MoAu₅ (#65) (in the MoRh₅ lattice) was studied in r²SCAN, where its longitudinal wave velocity of the polycrystalline aggregate equals 5.223 km/s, its shear sound speed (polycrystalline) equals 1.946 km/s and its Debye temperature from elastic wave velocities equals 273.1 K. Ba₆Zn₂HgIn₃ (#71) was studied in PBEsol, where its longitudinal wave velocity of the polycrystalline aggregate equals 2.830 km/s, its shear sound speed (polycrystalline) equals 1.652 km/s and its Debye temperature from elastic wave velocities equals 167.3 K. Ag3C3N3TeS2 (Cm) was studied in PBEsol (remark: doubtful: it relaxed to a cell whose proportions differ from the given one's by over 8%), where its longitudinal wave velocity of the polycrystalline aggregate equals 3.348 km/s, its shear sound speed (polycrystalline) equals 1.440 km/s and its Debye temperature from elastic wave velocities equals 168.8 K. Si6Sn2CGe3 (Fmm2) was studied in HSE12s, where its longitudinal wave velocity of the polycrystalline aggregate equals 6.037 km/s, its shear sound speed (polycrystalline) equals 3.507 km/s and its Debye temperature from elastic wave velocities equals 416.4 K. Experiment gives MnB4 (monoclinic, P21/c) a Debye temperature of 1095 K (calorimetric, thermal-relaxation calorimetry). Within r²SCAN, MnB4 (Pnnm) is found to have a longitudinal wave velocity of the polycrystalline aggregate of 11.82 km/s, a shear sound speed (polycrystalline) of 7.617 km/s and a Debye temperature from elastic wave velocities of 1289 K. Nb₃V₃C₄ (#38) was studied in HSE06, where its longitudinal wave velocity of the polycrystalline aggregate equals 8.087 km/s, its shear sound speed (polycrystalline) equals 4.525 km/s and its Debye temperature from elastic wave velocities equals 681.7 K. Within r²SCAN, W₆PtAl (#200) is found to have a longitudinal wave velocity of the polycrystalline aggregate of 5.310 km/s, a shear sound speed (polycrystalline) of 2.918 km/s and a Debye temperature from elastic wave velocities of 387.7 K. Within PBEsol, BeRuTi2 (P4/mmm) is found to have a longitudinal wave velocity of the polycrystalline aggregate of 6.827 km/s, a shear sound speed (polycrystalline) of 3.715 km/s and a Debye temperature from elastic wave velocities of 518.4 K. La2Ag3Cu (Cm) was studied in PBEsol, where its longitudinal wave velocity of the polycrystalline aggregate equals 3.332 km/s, its shear sound speed (polycrystalline) equals 1.406 km/s and its Debye temperature from elastic wave velocities equals 168.2 K. Within MACE-MPA-0 (machine-learned potential), Sc₃GeO (#221) is found to have a longitudinal wave velocity of the polycrystalline aggregate of 5.721 km/s, a shear sound speed (polycrystalline) of 3.058 km/s and a Debye temperature from elastic wave velocities of 394.7 K. Within SevenNet-0 (machine-learned potential), NbCu₃ (#221) is found to have a longitudinal wave velocity of the polycrystalline aggregate of 4.926 km/s, a shear sound speed (polycrystalline) of 2.315 km/s and a Debye temperature from elastic wave velocities of 325.9 K. Within PBEsol, Ti₆Co₅Cu (#71) is found to have a longitudinal wave velocity of the polycrystalline aggregate of 5.956 km/s, a shear sound speed (polycrystalline) of 2.732 km/s and a Debye temperature from elastic wave velocities of 390.9 K. NbRu₂Zn (#71) was studied in PET-OMAD-S (machine-learned potential), where its longitudinal wave velocity of the polycrystalline aggregate equals 5.685 km/s, its shear sound speed (polycrystalline) equals 2.904 km/s and its Debye temperature from elastic wave velocities equals 399.5 K. La₂MnCoSi₆ (#38) was studied in PBEsol (remark: doubtful: it relaxed to a cell whose proportions differ from the given one's by over 8%), where its longitudinal wave velocity of the polycrystalline aggregate equals 6.250 km/s, its shear sound speed (polycrystalline) equals 3.609 km/s and its Debye temperature from elastic wave velocities equals 467.0 K. Within PBEsol, Sr₂SnIrO₆ (#12) is found to have a longitudinal wave velocity of the polycrystalline aggregate of 5.394 km/s, a shear sound speed (polycrystalline) of 2.354 km/s and a Debye temperature from elastic wave velocities of 339.1 K. cubic CsSnCl₃ (#221) was studied in MACE-MPA-0 (machine-learned potential), where its longitudinal wave velocity of the polycrystalline aggregate equals 3.326 km/s, its shear sound speed (polycrystalline) equals 1.829 km/s and its Debye temperature from elastic wave velocities equals 184.5 K. Fe₉Co₂Pd (#123) was studied in r²SCAN, where its longitudinal wave velocity of the polycrystalline aggregate equals 6.048 km/s, its shear sound speed (polycrystalline) equals 3.298 km/s and its Debye temperature from elastic wave velocities equals 478.8 K. Within PET-MAD-S 1.6 (machine-learned potential), CaPt4Ag (F-43m) is found to have a longitudinal wave velocity of the polycrystalline aggregate of 4.162 km/s, a shear sound speed (polycrystalline) of 2.297 km/s and a Debye temperature from elastic wave velocities of 291.6 K. In experiments on MgO (Fm-3m), the longitudinal speed of sound is 9.692 km/s (periclase, single crystal, 298 K, isotropic average from single-crystal data), the transverse speed of sound is 6.03 km/s (295 K, Voigt-Reuss-Hill average of measured elastic constants) and the Debye temperature is 946 K (limit as T approaches 0 K). Within PBEsol, rock-salt MgO is found to have a longitudinal wave velocity of the polycrystalline aggregate of 9.537 km/s, a shear sound speed (polycrystalline) of 5.921 km/s and a Debye temperature from elastic wave velocities of 922.2 K. SrCa3Pt6Zn2 (R3m) was studied in PBEsol, where its longitudinal wave velocity of the polycrystalline aggregate equals 4.121 km/s, its shear sound speed (polycrystalline) equals 2.160 km/s and its Debye temperature from elastic wave velocities equals 272.8 K.